Calculated properties

Formula & Symmetry & System & observed & Functional & Remark & Result \\
\hline
BiSbTe3 & P2/m, No. 10 & nanosheet, 1 layer thick & - & PBE+D3(BJ) & doubtful & cleavage energy Ecl 0.41 J/m^2 \\
NaCl-type protactinium nitride & - & - & - & r2SCAN & - & volume per atom 15.1 Å3/atom \\
Rb2PtS2 & Immm & -3.6% uniaxial strain along [100], other dimensions held & - & PBE & - & total (electronic + ionic) dielectric constant 9.0 \\
Al2GaP2As & P3m1, No. 156 & biaxial ε∥ = +1%, (0001) plane & - & PBE0 & - & computed min. direct gap 2.966 eV \\
B3 beryllium telluride & - & at a pressure of 6 GPa & BeTe (F-43m): C11 89 GPa (film, Raman frequencies of folded acoustic phonons) & PBEsol & - & VRH shear modulus G 44.66 GPa; Young's modulus (Voigt–Reuss–Hill average) 113.7 GPa; c11 124.9 GPa; c12 62.34 GPa; c44 56.69 GPa \\
titanium monoxide & Pm-3m, No. 221 & - & TiO (Fm-3m): density 4.96 g/cm³ (14% of both cation and anion sites vacant) & r2SCAN+U & - & mass per unit volume 4.67 g/cm³; density of states at the Fermi energy 0.355 per eV per atom \\
OsTc2Ta2Zr & P-3m1, No. 164 & - & - & r2SCAN & - & enthalpy of formation -0.56 eV/atom \\
BeCaLi2N2 & P21, No. 4 & - & - & r2SCAN & - & enthalpy of formation -0.78 eV/atom \\
Ru2FeHf & Fm-3m, No. 225 & - & - & r2SCAN & - & enthalpy of formation -0.35 eV/atom \\
CdMnGeO4 & Imma & -1.2% biaxial strain in the (001) plane & - & PBEsol & - & volume per atom 11.8 Å3/atom \\
K2LiAlH6 & Fm-3m & - & K2LiAlH6 (R-3m): density 1.571 g/cm³ & r2SCAN+rVV10 & - & mass per unit volume 1.70 g/cm³; decomposition energy (negative if stable) -23 meV atom⁻¹; crystal binding energy relative to isolated atoms 2.50 eV/atom \\
ordered Ge0.5Si0.5O2 & C2221, No. 20 & (110) face, 15.2 Å thick film & - & PBE+D3 & - & computed VBM–CBM gap 3.86 eV \\
KRuO3 & R-3c & - & - & r2SCAN+rVV10 & - & magnetization M 0.00 μ_B/atom \\
PtPdSi & P-62m, No. 189 & - & - & PBE & - & enthalpy of formation -0.71 eV/atom \\
niobium monocarbide & P-6m2, No. 187 & - & NbC (NaCl type, Fm-3m): density 7.79 g/cm³ (X-ray density) & PBEsol & - & mass per unit volume 7.677 g/cm³; average nearest-neighbor distance 2.258 Å; lattice parameter a 3.027 Å; unit-cell parameter c 2.860 Å; ⟨d⟩ from the C site to its 6 NNs 2.258 Å \\
Ruddlesden-Popper strontium orthotitanate & - & - & Sr2TiO4 (I4/mmm): thermal conductivity 2.9 W/(m K) (film, 200 nm, along c, 295 K, time-domain thermoreflectance) & PBEsol & - & minimum optical phonon frequency ω_min at the Γ point (imaginary modes negative) 113.7 cm^-1; average lattice thermal conductivity at 300 K 5.397 W/m·K; lattice thermal conductivity perpendicular to the c axis at 300 K 5.739 W/m·K; phonon thermal conductivity along the c-axis at 300 K 4.714 W/m·K; average κL at 300 K (isotopically pure) 5.415 W/m·K \\
Ga3N2P & Imm2 & - & - & PET-OMAD-S (machine-learned potential) & - & volume per atom 13.8 Å3/atom \\
γ-gallium(II) selenide & - & nanosheet, 2 layers thick & - & LDA & - & cleavage energy Ecl 0.15 J/m^2 \\
tungsten disulphide & P63/mmc, No. 194 & nanosheet, 1 layer thick & - & LDA & - & cleavage energy Ecl 0.20 J/m^2 \\
w-BN & P63mc & -2% biaxial strain in the (10-10) plane & unstrained BN (hexagonal, P63/mmc): highest zone-centre phonon 1370 cm⁻¹ (Lorentz oscillator parameters from literature infrared data) & PBEsol & without LO-TO splitting & maximum zone-center phonon frequency (no LO-TO splitting) 1147 cm^-1 \\
FePtPdNi & Pmmm & - & - & PBE & - & mean density of states in a window of roughly ±0.2 eV centred on EF 0.782 states/eV per atom; ⟨vF⟩ 3.445 10⁵ m/s; degree of spin polarisation around EF -52.91 %; highest spin moment of any atom 3.126 μ_B \\
thallium aluminum molybdate & P-3m1, No. 164 & - & - & r2SCAN & - & mass per unit volume 4.63 g/cm³; decomposition energy (negative if stable) -13 meV atom⁻¹; crystal binding energy relative to isolated atoms 5.56 eV/atom \\
antifluorite rubidium sulphide & - & at a pressure of 4 GPa & - & HSE03 & - & computed min. direct gap 3.891 eV \\
AlZr2O & P63/mmc, No. 194 & - & - & r2SCAN & - & mass per unit volume 5.85 g/cm³; decomposition energy (negative if stable) 186 meV atom⁻¹; crystal binding energy relative to isolated atoms 5.99 eV/atom; density of states at the Fermi energy 0.55 per eV per atom \\